First-principles data

[r2SCAN] PbBiO2Br (P4/mmm): electronic permittivity = 5.72, lowest optical vibration at Γ = 26 cm⁻¹, highest vibration at Γ, with the longitudinal shift = 494 cm⁻¹, mean frequency of the polar vibrations = 79 cm⁻¹
[r2SCAN] BaBe2(PO4)2 (P21/c): volume = 12 Å³/atom
[PBEsol] ordered Mo0.5W0.5N (P3m1), 2/2 superlattice: density = 12.87 g/cm³, mean distance to the nearest neighbour = 2.147 Å, lattice constant a = 2.835 Å, lattice constant c = 11.41 Å, mean distance from Mo to its 6 nearest neighbours = 2.174 Å, mean distance from W to its 6 nearest neighbours = 2.169 Å
[r2SCAN] Fe5CoB2 (Amm2): density = 7.51 g/cm³, energy above competing phases = 31 meV/atom, cohesive energy = 5.26 eV/atom, states at Fermi level = 0.33 per eV per atom
[PBEsol] cubic VFeSb, (110)-oriented surface, 4.0 Å thin film (remark: doubtful): surface energy = 2.0 J/m2
[r2SCAN+rVV10] ScAl3C3 (P63/mmc): net moment = 0.0 μB/atom
[HSE06] NaScAs2O7 (C2): computed band gap = 5.9 eV
[PBEsol] KCr4S8 (P-6m2): volume = 20 Å³/atom
[Boltzmann equation in PET-MAD (on a structure that the potential relaxed and DFT didn't)] BeScF5 (I-4), temperature: 300: mean lattice thermal conductivity at 300 K by the Boltzmann equation in a learned potential = 5.30 W/(m K), lattice thermal conductivity in its best direction at 300 K by the Boltzmann equation in a learned potential = 5.50 W/(m K), lattice thermal conductivity in its worst direction at 300 K by the Boltzmann equation in a learned potential = 5.00 W/(m K), ratio of the best direction's lattice thermal conductivity to the worst's at 300 K by the Boltzmann equation in a learned potential = 1.10, mean lattice thermal conductivity with one isotope of each element at 300 K by the Boltzmann equation in a learned potential = 5.30 W/(m K), mean width of the phonons, as a share of their frequency, at 300 K by the Boltzmann equation in a learned potential = 2.4 %
[r2SCAN] NbNiSi (F-43m), (110) surface, 9.9 Å film: computed band gap = 0.0 eV
[r2SCAN] anti-Ruddlesden-Popper Ba4Bi2O: net moment = 0.0 μB/atom
[PBE] Cr4SiS8 (F-43m): density = 3.95 g/cm³, cohesive energy = 4.18 eV/atom
[HSE06@PBE] ordered Ga0.5Al0.5Sb (P-4m2): computed smallest direct gap = 1.140 eV
[HSE06] Li6Zr4S11 (C2/m): computed band gap = 1.9 eV
[HSE06 with spin-orbit coupling] PbAl2Te4 (I422): computed band gap = 0.6 eV
[r2SCAN] LaPrMg4 (P4/nmm): density = 3.78 g/cm³, energy above competing phases = 17 meV/atom, states at Fermi level = 0.59 per eV per atom
[r2SCAN] Os2BeSi (Fm-3m): root-mean-square Fermi velocity = 8.43 10⁵ m/s
[PET-OMat-S (machine-learned potential)] CdMgS2 (P3m1): bulk modulus = 54 GPa
[PBE] PbF2 (P4/nmm): computed least direct gap = 4.16 eV; vs lab value: PbF2 (CaF2 type, Fm-3m): band gap = 5.0 eV (approximate)
[PBEsol] NbCo2Al (P4/mmm), in the NbRu2Al lattice: net moment = 0.5 μB/atom; vs lab value: unstrained NbCo2Al (Fm-3m): saturation moment per atom = 0.3375 μB
[r2SCAN] NbSe2 (Fd-3m): density = 6.15 g/cm³, energy above competing phases = 98 meV/atom, cohesive energy = 4.74 eV/atom, states at Fermi level = 0.58 per eV per atom; vs lab value: NbSe2 (P63/mmc): density = 6.25 g/cm³
[r2SCAN] LiAlNb2O6 (Pmm2), at 8 gigapascals: lattice constant a = 2.921 Å, lattice constant b = 9.380 Å, lattice constant c = 3.946 Å, density = 4.850 g/cm³, mean distance to the nearest neighbour = 1.840 Å
[r2SCAN+rVV10, at 0 K, by one route] LaAs2 (Cc): spontaneous polarisation = 30.4 μC/cm²
[VASP (PBEsol)] CuAlO2 doped to 10^19.85 cm⁻³ with magnesium and prepared at a growth temperature of 1100 °C, a copper share of 0 and an anion share of 1: acceptor level = 0.541 eV
[PBEsol] NaPd5 (P6/mmm): density = 8.91 g/cm³, states at Fermi level = 0.78 per eV per atom
[HSE06] NbSe2Br2 (C2/m): computed band gap = 1.6 eV
[HSE06] zincblende AlP (F-43m): volume = 21 Å³/atom
[PBEsol] rocksalt BeO (remark: without LO-TO splitting): top optical phonon = 143 cm-1; vs lab value: BeO (bromellite, P63mc): highest zone-centre phonon = 1097 cm⁻¹ (Raman)
[r2SCAN+rVV10] K2CaY2S5 (R3m): mass that the first step gives off as S = 14.0 %
[r2SCAN] hcp Zn, at 5 gigapascals: volume = 14 Å³/atom; vs lab value: Zn (P63/mmc) at ambient pressure: volume = 15.21 Å³/atom (diffraction)
[HSE06] Lu2WO3F6 (P3c1): computed least direct gap = 5.78 eV
[r2SCAN] Lu2ScIr3 (P4/mmm): volume = 18 Å³/atom